Calculated properties

Formula & Space group & System & Theory & Remark & Result & measured \\
\hline
RbPTe₃ & Immm, No. 71 & - & PBEsol & - & density of states N(E) averaged over approximately EF ± 0.2 eV 0.402 states/eV per atom & - \\
RuNi₂Pt₂Pd & P4/mmm, No. 123 & - & LDA & - & density of states N(E) averaged over approximately EF ± 0.2 eV 1.597 states/eV per atom; DOS spin polarization near EF -30.70 %; maximum local spin moment 0.443 Bohr magnetons & - \\
HfTi₂Ta₂N₅ & R-3m, No. 166 & - & r2SCAN & doubtful & density of states N(E) averaged over approximately EF ± 0.2 eV 0.361 states/eV per atom & - \\
TaTiCo₃Al₃ & Pmm2, No. 25 & - & r2SCAN & doubtful: the cells may be in different spin or electronic states, so their differences needn't come from the stated change & density of states N(E) averaged over approximately EF ± 0.2 eV 0.694 states/eV per atom & - \\
Au₂PdSn & I-4m2, No. 119 & - & OFR2 & - & density of states N(E) averaged over approximately EF ± 0.2 eV 0.450 states/eV per atom; average band velocity magnitude at EF 6.986 10⁵ m/s & - \\
CaMgPd₂Si₂ & P-3m1, No. 164 & [11-20] axis strained uniaxially by +1% & SCAN+rVV10 & - & density of states N(E) averaged over approximately EF ± 0.2 eV 0.380 states/eV per atom & - \\
Ta2Ti2GeSi & P4mm & on the lattice of Zr2Ti2GeSi & vdW-DF-cx & - & density of states N(E) averaged over approximately EF ± 0.2 eV 0.733 states/eV per atom & - \\
Mn₄FePtNi₄ & - & film with its surfaces parallel to the (110) planes, about 9 Å thick, orientation given in the ordered crystal's axes, with chromium in place of the outermost manganese & PBEsol & - & density of states N(E) averaged over approximately EF ± 0.2 eV 0.780 states/eV per atom; DOS spin polarization near EF -0.86 %; maximum local spin moment 3.718 Bohr magnetons & - \\
Ti₄Pd₄Zn & I4/mmm, No. 139 & (001) surface, 3.8 Å thick film & vdW-DF-cx & - & density of states N(E) averaged over approximately EF ± 0.2 eV 1.371 states/eV per atom & - \\
YCu₃Ge & P4mm, No. 99 & using the YPt₃Ge cell parameters & HSE06 & - & density of states N(E) averaged over approximately EF ± 0.2 eV 0.491 states/eV per atom & - \\
Sr2Ni6Sn & C2/m & +1% uniaxial strain along [100], other dimensions held & MGGAC & - & density of states N(E) averaged over approximately EF ± 0.2 eV 0.824 states/eV per atom & - \\
Cd2PtAg & Pmmm & on the lattice of Mg2PtAg & HISS & - & density of states N(E) averaged over approximately EF ± 0.2 eV 0.236 states/eV per atom; average band velocity magnitude at EF 12.09 10⁵ m/s & - \\
HfNbS3Te & P3m1 & +1.5% uniaxial strain along [1-100], other dimensions held & r2SCAN+rVV10 & - & density of states N(E) averaged over approximately EF ± 0.2 eV 0.513 states/eV per atom; energy difference ΔE with respect to the unstrained lattice 1.988 meV/atom; uniaxial stress (+ tensile, − compressive) 1.929 GPa & - \\
Ag₃Ga₂ & P-3m1, No. 164 & - & r2SCAN & - & density of states N(E) averaged over approximately EF ± 0.2 eV 0.242 states/eV per atom & - \\
HfTiP & P-62m, No. 189 & [11-20] axis strained uniaxially by +0.5% & rMS-RPBEl & - & density of states N(E) averaged over approximately EF ± 0.2 eV 0.874 states/eV per atom; energy difference ΔE with respect to the unstrained lattice 0.338 meV/atom; uniaxial stress (+ tensile, − compressive) 1.180 GPa & - \\
Hf₂GaC & R3m, No. 160 & at 6 GPa & SCAN+rVV10 & doubtful: the average over energy may be far from the value at the Fermi level itself, and can even change the other way & density of states N(E) averaged over approximately EF ± 0.2 eV 0.248 states/eV per atom & - \\
calcium magnesium silicide & P4/nmm, No. 129 & - & LDA & - & density of states N(E) averaged over approximately EF ± 0.2 eV 0.127 states/eV per atom & - \\
InAu2SnBi & C2/m & (010) surface, 4.4 Å film & LDA & doubtful & density of states N(E) averaged over approximately EF ± 0.2 eV 0.406 states/eV per atom & - \\
Ba₂ZnAl₇ & P-4m2, No. 115 & - & PBEsol & doubtful & density of states N(E) averaged over approximately EF ± 0.2 eV 0.312 states/eV per atom & - \\
SnGe₂C & R3m, No. 160 & at 2 GPa & HSEsol & - & density of states N(E) averaged over approximately EF ± 0.2 eV 0.017 states/eV per atom & - \\
NaReF₆ & R-3m, No. 166 & - & PBEsol & doubtful: the average over energy may be far from the value at the Fermi level itself, and can even change the other way & density of states N(E) averaged over approximately EF ± 0.2 eV 0.908 states/eV per atom & - \\
Ni₂Ag₂In₅Bi & P3m1, No. 156 & - & BEEF-vdW & - & density of states N(E) averaged over approximately EF ± 0.2 eV 0.478 states/eV per atom & - \\
KIn₂Cu₃P₂ & R-3m, No. 166 & using the KNa₂Cu₃P₂ cell parameters & WC & - & density of states N(E) averaged over approximately EF ± 0.2 eV 0.409 states/eV per atom & - \\
Nb2Co3Al & P4/mmm & - & LDA & - & density of states N(E) averaged over approximately EF ± 0.2 eV 0.893 states/eV per atom & - \\
CdSc₄C₂S & P-6m2, No. 187 & using the MgSc₄C₂S cell parameters & vdW-DF-cx & - & density of states N(E) averaged over approximately EF ± 0.2 eV 0.566 states/eV per atom & - \\
cubic rhenium trioxide & - & - & PBEsol & - & density of states N(E) averaged over approximately EF ± 0.2 eV 0.212 states/eV per atom; average band velocity magnitude at EF 8.953 10⁵ m/s; direction-averaged Drude plasma frequency 5.834 eV; direction-averaged resistivity scaling figure of merit (ρ0λ) 12.92 10⁻¹⁶ Ω m² & plasma energy 5.5 eV \\
Pt₅Au & P4/mmm, No. 123 & - & LDA (VWN) & - & density of states N(E) averaged over approximately EF ± 0.2 eV 1.527 states/eV per atom & - \\
CaYS2 & P63/mmc & - & r2SCAN & - & density of states N(E) averaged over approximately EF ± 0.2 eV 0.339 states/eV per atom & - \\
LaNi₂As₂ & P-3m1, No. 164 & using the SrNi₂As₂ cell parameters & PBEsol & - & density of states N(E) averaged over approximately EF ± 0.2 eV 0.669 states/eV per atom; direction-averaged Drude plasma frequency 4.030 eV; in-plane Drude plasma frequency 4.058 eV; Drude plasma frequency for light polarized along c 3.975 eV; direction-averaged resistivity scaling figure of merit (ρ0λ) 14.01 10⁻¹⁶ Ω m²; in-plane ρλ product 13.44 10⁻¹⁶ Ω m² & - \\
Ta₄Mo₂C₃ & P3m1, No. 156 & - & LDA & doubtful: the average over energy may be far from the value at the Fermi level itself, and can even change the other way & density of states N(E) averaged over approximately EF ± 0.2 eV 0.357 states/eV per atom & - \\
3R-TaSe2 & R3m & +1.5% shear strain between [1-100] and [11-20] & HSEsol & - & density of states N(E) averaged over approximately EF ± 0.2 eV 0.638 states/eV per atom; average band velocity magnitude at EF 3.343 10⁵ m/s & - \\
InSn₃ & - & film with its surfaces parallel to the (0001) planes, film thickness ~11 Å & r2SCAN & doubtful & density of states N(E) averaged over approximately EF ± 0.2 eV 0.485 states/eV per atom & - \\